Calculated properties

Calculations on InAl2B2N5 (Imm2) (-1.5% uniaxial strain along [001]) with SOGGA11 yield a strain energy per atom of 2.164 meV per atom and an axial stress under uniaxial loading (tensile positive) of -4.889 GPa.

Calculations on VCr2Li3O6 (C2/m, #12) with r2SCAN+U yield a convex hull distance ΔE_hull of 2 meV per atom and a density of 4.27 g/cm3.

With r2SCAN, we obtain for Sn3GaIr4Y2 (P-4m2, #115) an Im ε_inter at ħω = 3 eV of 12 and an Im ε_inter at ħω = 5 eV of 8.1.

With r2SCAN, we obtain for AlAu4Mg2Sc (R-3m, #166) an average Sc Bader charge of 1.66 e, an average Mg Bader charge of 1.62 e, an average Au Bader charge of -1.63 e and an average Al Bader charge of 1.60 e.

Calculations on AuSb2H4F16 (P-1, #2) with r2SCAN+rVV10 yield a highest lattice vibrational frequency of 3336 cm-1, a highest LO phonon frequency at Γ of 3336 cm-1, an average phonon wavenumber of 498 cm-1, a Debye temperature Θ_D based on the mean phonon frequency ⟨ω⟩ of 956 K, a maximum phonon gap of 1287 cm-1 and a zero-point vibrational energy (ZPVE) of 92.7 meV per atom.

Calculations on the L12 AgCu3(100) surface (Pm-3m, #221) (terminated by CuAg over 2 Cu and, on the other side, terminated by 2 Cu over CuAg) with r2SCAN yield an average surface energy of 1.42 J/m^2 and a mean direction-averaged surface stress (tensile positive) of 1.5 N/m.

Calculations on Mg2GaSi (Amm2) with r2SCAN yield a CIE 1976 lightness of 77, an a* value of -4, a b* coordinate in CIELAB colour space of -10 and a chroma C* of 11.

Calculations on BSF (R3m, #160) with rev-vdW-DF2 (remark: without LO-TO splitting) yield a maximum zone-center phonon frequency (no LO-TO splitting) of 1195 cm-1.

Calculations on N substituting for B in Mn2AlB2 MAB phase (Cmmm) (1 in 10) with HSE06 (remark: doubtful: it relaxed to a cell whose proportions differ from the given one's by over 8%) yield a DOS near E_F (about ±0.4 eV) of 0.226 states/eV per atom, a near-E_F spin polarization of -2.72 %, a total spin magnetic moment of the cell of 35.59 μ_B and a largest single-site spin moment (m_max) of 3.749 μ_B.

With r2SCAN+rVV10, we obtain for ordered Hg0.25Cd0.75Te2 (R-3, #148) a magnetic moment per atom of 0.00 Bohr magnetons per atom.

Calculations on Pu2K3SbTe6 (C2/m, #12) with r2SCAN+rVV10 yield a Pu-projected spin moment magnitude from a calculation with spin-orbit coupling of 4.80 μ_B.

Calculations on ordered Mg0.25Hg0.125Zn0.625Se (P3m1, #156) with r2SCAN+rVV10 yield a volume of 24.1 Å³/atom.

Calculations on RhTiAs (F-43m, #216) with r2SCAN yield a strongest IR peak position of 254 cm-1, an IR intensity of the most intense mode of 1362 km/mol, a total infrared intensity of 1456 km/mol and a highest polar LO phonon frequency of 304 cm-1.

Calculations on CH6CaCl3N3 (Pnma, #62) with r2SCAN+rVV10 yield a principal component of the electric field gradient at the calcium site of -1.30 ×10²¹ V/m², a quadrupole asymmetry parameter for calcium of 0.04, a Ca NQCC (absolute value) of 1.28 MHz, a highest ν_NQR(Ca) of 0.275 MHz, a principal component of the electric field gradient at the carbon site of 2.70 ×10²¹ V/m² and a quadrupole asymmetry parameter for carbon of 0.02.

With r2SCAN, we obtain for alpha-quartz-type GaAsO4 a linear pressure coefficient of E_g of 33.6 meV/GPa, a computed slope of E_g versus the natural logarithm of volume of -1.23 eV, a computed volume deformation potential of the minimum direct band gap of -0.99 eV and a modulus of hydrostatic compression of 36.5 GPa.

Calculations on In3Te (Imm2, #44) with r2SCAN+rVV10 yield an ω_p of 5.28 eV, a root mean square (RMS) electron velocity on the Fermi surface of 9.97 ×10⁵ m/s, a ρ·λ of 18.5 ×10⁻¹⁶ Ω m², a minimum plasma energy ħω_p of 4.41 eV, a maximum plasma frequency of 5.99 eV and a product of bulk resistivity and mean free path (ρ_0λ) along the optimal axis of 15.1 ×10⁻¹⁶ Ω m².

Calculations on Co2ZrY (Amm2, #38) with PBEsol yield a rigidity modulus of 33 GPa and an elastic modulus (E) of 89 GPa.

With r2SCAN, we obtain for Mn8MoZr3 (P1, #1) a Zr 4d projected DOS at the Fermi level (states/eV per Zr atom) of 0.89, a Mo 4d projected DOS at the Fermi level (states/eV per Mo atom) of 1.31 and a Mn 3d projected DOS at the Fermi level (states/eV per Mn atom) of 0.59.

With r2SCAN+U, we obtain for Y2NiPdO6 (C2/m) a convex hull distance ΔE_hull of 74 meV per atom and a density of 6.36 g/cm3.

With r2SCAN, we obtain for Ir2Rh5Mn (I4/mmm, #139) a bulk elastic modulus of 262 GPa.

With HSE06, we obtain for a H interstitial in ordered In0.5Al0.5P (I-42d, #122) a transition level (−/+) above E_v of 1.43 eV and a transition level (−/+) below E_c of 0.92 eV.

Calculations on α-Ta2C with vdW-DF3-opt2 yield a volume of 13.8 Å³/atom. Experiment gives it a volume of 13.77 Å³/atom (293 K, diffraction).

With r2SCAN + spin-orbit coupling, we obtain for Ga4Rh3Fe (P4/mmm, #123) a magnetic anisotropy constant K of 0.25 MJ/m³ and a magnetocrystalline anisotropy energy of 0.17 meV per magnetic atom.

Calculations on Ba2Si5N8 (Pmn21, #31) with r2SCAN yield a max. EO coefficient r_ij of 0.66 pm/V, a maximum electro-optic figure of merit n³r of 6.65 pm/V and a largest n³r divided by the dielectric constant along the field of 0.55 pm/V.

Calculations on Sr4AsNTe (Cmcm) with r2SCAN + spin-orbit coupling (remark: The undoped crystal's own electrons and holes change the coefficient by 10 μV/K or more up to 10¹⁹ per cm³ at 900 K, and the second set's often at heavier doping and lower temperature too. Those values hang on the gap, and on giving electrons and holes the same relaxation time. r2SCAN usually makes a gap too narrow. HSE06 gives these bands a gap of 1.13 eV) yield an intrinsic Seebeck coefficient at 600 K of -158 μV K⁻¹ and an intrinsic Seebeck coefficient at 900 K of -108 μV K⁻¹.

With HSE06, we obtain for NiFePt2Ca4N2 (I4/mmm, #139) (remark: doubtful) a magnetic moment per atom of 0.19 Bohr magnetons per atom.

Calculations on YTmTl2S4 (P2/m, #10) with r2SCAN+rVV10 yield a principal component of the electric field gradient at the yttrium site of 1.83 ×10²¹ V/m² and a quadrupole asymmetry parameter for yttrium of 0.20.

With HSE06 + spin-orbit coupling, we obtain for electron carriers in Sc3O7P (R3m, #160) a Seebeck coefficient (1e+18 cm⁻³ doping, 600 K) of -796 μV K⁻¹, a Seebeck coefficient (1e+19 cm⁻³ doping, 600 K) of -598 μV K⁻¹, a Seebeck coefficient (1e+20 cm⁻³ doping, 600 K) of -399 μV K⁻¹ and a Seebeck coefficient (1e+21 cm⁻³ doping, 600 K) of -196 μV K⁻¹.

Calculations on UCa2Na3Se6 (C2/m, #12) with r2SCAN+rVV10 yield a convex hull distance ΔE_hull of 0.0 meV per atom, a cohesion energy of 4.25 eV per atom, a density of 4.67 g/cm3 and an E_form (SOC) of -1.755 eV per atom.

With PBEsol+DMFT, we obtain for CoNbP (P-62m, #189) a long-time d-shell moment in the paramagnet (maximum over sites) of 0.132 μ_B, a highest instantaneous on-site magnetic moment of the d electrons of 1.725 μ_B and an effective mass enhancement of 1.236.

Calculations on the BiErTe3(11-20) surface (R3m, #160) with r2SCAN+rVV10 yield a specific surface energy of 0.72 J/m^2.

Calculations on InIrTcTa (P42/mmc, #131) with PET-OMAD-S (machine-learned potential) yield a bulk elastic modulus of 234 GPa.